monoclinic Au3In2Sn (P2_1/m, no. 11)
functional: DFT (r2SCAN)
abs. cross section per particle volume (small sphere in water, 400–700 nm): 8.3 μm²/μm³
abs. cross section per particle volume (small sphere in water, 700–1350 nm): 1.6 μm²/μm³

HfTiNi2Si2 (Amm2)
functional: DFT-LDA
D(E) averaged from about 0.2 eV below to about 0.2 eV above EF: 0.583 states/eV per atom

monoclinic Sc2Co3Ga9 (C2/c, no. 15)
functional: DFT (r2SCAN)
average QTAIM atomic volume of Sc: 11.3 Å^3
average QTAIM atomic volume of Co: 14.0 Å^3
average QTAIM atomic volume of Ga: 15.5 Å^3

Li2Pb3NpSe6 (C2/m)
functional: r²SCAN+rVV10
electron effective mass at 8° from the c axis: 3.9 mₑ
effective electron mass in the b direction: 5.5 mₑ
me* (8° from a*): 12 mₑ

rhombohedral Pd12Cu6Sb (R-3, no. 148)
functional: DFT (r2SCAN)
mean atoms-in-molecules (AIM) charge on Pd: -0.19 e
mean atoms-in-molecules (AIM) charge on Cu: 0.25 e
mean atoms-in-molecules (AIM) charge on Sb: 0.74 e

orthorhombic rubidium dititanate (Rb2Ti2O5) (Pbam, no. 55)
functional: DFT (r2SCAN)
crystallographic density Dx: 4.32 g/cm^3
energy relative to the most stable decomposition products: 107 meV atom⁻¹
cohesion energy: 5.58 eV per atom

tetragonal Mg2AgBi (P4/mmm, no. 123)
functional: DFT (r2SCAN)
bare conduction-electron plasma energy Ep: 6.34 eV
lowest bare plasma energy over all polarisations: 5.57 eV
first (lowest) plasmon energy: 11.98 eV
−Re(ε)/Im(ε) at a wavelength of 633 nm: 0.49
solar absorptance αs (opaque): 33 %
visible transmittance T_vis at a film thickness of 10 nm: 22 %

ZnIn2F4 (I4/mmm)
functional: r²SCAN shifted to the HSE06 gap
n(0): 2.02
clamped-ion dielectric permittivity ε(∞): 4.06
refractive index at 589 nm: 2.13
double refraction at long wavelengths: 0.025
Δn(589 nm): 0.036
Abbe's number: 11

NaTaO3/Ba0.5Sr0.5TiO3 interface, strained to KTaO3 (001)
functional: a dielectric-dependent hybrid+SOC
remark: this method failed a lab check: barrier for electrons
CBO (second layer − the first layer): -0.454 eV

monoclinic AgAlTeS (Cc, no. 9), conduction-band electrons
functional: r²SCAN+SOC
max. power factor/τ (T = 300 K): 1.7 ×10¹⁰ W/(m K² s)
max. power factor/τ (T = 600 K): 7.0 ×10¹⁰ W/(m K² s)
max. power factor/τ (T = 900 K): 20 ×10¹⁰ W/(m K² s)

SiO(SeO3) (P21)
functional: r²SCAN+rVV10
magnetic moment: 0.00 Bohr magnetons per atom

orthorhombic Si3NbO8 (Cmmm, no. 65)
functional: MACE-MPA-0 (machine-learned potential)
formation energy: -2.00 eV per atom

monoclinic LiC2O2 (C2/m, no. 12)
functional: the Bethe-Salpeter equation for an X-ray absorption spectrum (on r²SCAN's bands)
σ_abs at the first C K-edge XAS peak (BSE): 5.70 Mb

monoclinic Pt3GaSi2 (P2_1/m, no. 11)
functional: DFT (r2SCAN)
Re(ε) at 633 nm: 0.83
ε2 at 633 nm: 19

tetragonal cadmium oxyorthosilicate (Cd3SiO5) (P4/nmm, no. 129), holes
functional: HSE06+SOC
max. power factor/τ (T = 300 K): 27 ×10¹⁰ W/(m K² s)
max. power factor/τ (T = 600 K): 59 ×10¹⁰ W/(m K² s)
max. power factor/τ (T = 900 K): 77 ×10¹⁰ W/(m K² s)

orthorhombic Ba2ZrO4 (Pbam, no. 55)
functional: DFT (r2SCAN)
c-axis electron effective mass: 0.39 mₑ
me* along a: 0.99 mₑ
effective electron mass in the b direction: 1.1 mₑ

monoclinic C12H15N3O7S (P2_1, no. 4)
functional: r²SCAN+rVV10 shifted to the HSE06 gap
photon energy hν at the 1 per micron onset of direct absorption: 3.49 eV
calculated optical absorption onset relative to Eg: 0.01 eV
photon energy hν at the 10 per micron onset of direct absorption: 3.55 eV
optical absorption coefficient for vertical transitions at a wavelength of 589 nm: 0.00 per μm
ideal PCE at 0.5 μm absorber thickness (direct transitions only): 1.0 %

KTbGeS4 (P21)
functional: r²SCAN and r²SCAN+rVV10
largest component of the Pockels tensor: 3.81 pm/V
largest EO figure of merit n³r: 40.3 pm/V
largest electro-optic n³r normalised to the permittivity along the field: 3.78 pm/V

monoclinic magnesium fluoroborate (Mg(BF4)2) (C2/m, no. 12)
functional: r²SCAN+rVV10
G-modulus: 24.0 GPa
E: 54.4 GPa
negative ratio of transverse to axial strain: 0.13
crystallographic density Dx: 2.71 g/cm^3
hydrostatic bulk modulus: 18.2 GPa
universal anisotropy factor AU: 3.9

monoclinic CaMo(BO3)2 (C2/c, no. 15)
functional: r²SCAN+U
formation energy: -2.67 eV per atom

orthorhombic Ni3Cu (Imm2, no. 44)
functional: DFT (PBEsol)
cell volume per atom: 10.6 Å³/atom

orthorhombic ordered Sn0.875Ge0.125O2 (Immm, no. 71)
functional: DFT (r2SCAN)
per-atom electron population of the occupied Ge(4p) states: 1.0
barycentre of the filled part of the Ge 4p band referenced to the valence band edge Ev: -4.46 eV
per-atom electron population of the occupied O(2p) states: 5.0
barycentre of the filled part of the O 2p band referenced to the valence band edge Ev: -2.59 eV

TlAgBe2F6 (C2/c)
functional: DFT (r2SCAN)
hull distance: 24 meV atom⁻¹
cohesion energy: 4.50 eV per atom
crystallographic density Dx: 5.22 g/cm^3
spin-orbit-corrected formation energy per atom: -2.699 eV per atom

orthorhombic Cu2CdSiTe2Se2 (Fmm2, no. 42), Ni_Cu
functional: hybrid DFT (HSE06)
charge-state transition level (+/0) referenced to the VBM: 0.25 eV
charge-state transition level (+/0) under the CBM: 0.93 eV

monoclinic ZnP3O9 (Cc, no. 9)
functional: hybrid DFT (HSE06)
calculated energy gap for one spin direction: 7.63 eV

monolayer BiOBr on Co(0001)
functional: r²SCAN+rVV10
ideal work of separation (unrelaxed): 0.461 J m⁻²
vertical distance between the monolayer and the surface: 2.713 Å
WF of the contact: 5.186 eV
ΔE_vac on adding the sheet: -0.808 eV

monoclinic BaAu2In2 (C2/m, no. 12)
functional: DFT (r2SCAN)
intensity reflection coefficient at 450 nm: 53 %
intensity reflection coefficient at 550 nm: 56 %
intensity reflection coefficient at 633 nm: 64 %
intensity reflection coefficient at 650 nm: 66 %

Cs3Er2Br9 (R-3c)
functional: r²SCAN and r²SCAN+rVV10
εs: 6.7

orthorhombic Ti2GaGe3 (Amm2, no. 38), (001) biaxial strain, ε∥ = +2.4%, ε⊥ = 0
functional: DFT (PBEsol)
frequency of the lowest Γ-point optical mode (negative values denote imaginary frequencies): 94.33 cm⁻¹

CdZnSSe (P3m1), -1.6% biaxial strain in the (0001) plane
functional: SCAN0
calculated minimum vertical band gap: 3.096 eV
experiment: Cd0.5Zn0.5S0.5Se0.5 (wurtzite, P63mc): band gap = 2.43 eV (film, 300 K, optical transmission)

monoclinic magnesium metaniobate (MgNb2O6) (P2_1/c, no. 14)
functional: DFT (r2SCAN)
B/G: 1.75
longitudinal acoustic velocity: 6.56 km s⁻¹
transverse speed of sound: 3.74 km s⁻¹
average acoustic velocity: 4.16 km s⁻¹
ΘD: 541 K
glass limit of κ_lat: 1.5 W/(m K)

anticotunnite dilithium oxide
functional: DFT (r2SCAN)
B/G: 1.59
longitudinal acoustic velocity: 8.21 km s⁻¹
transverse speed of sound: 4.80 km s⁻¹
average acoustic velocity: 5.33 km s⁻¹
ΘD: 808 K
glass limit of κ_lat: 2.6 W/(m K)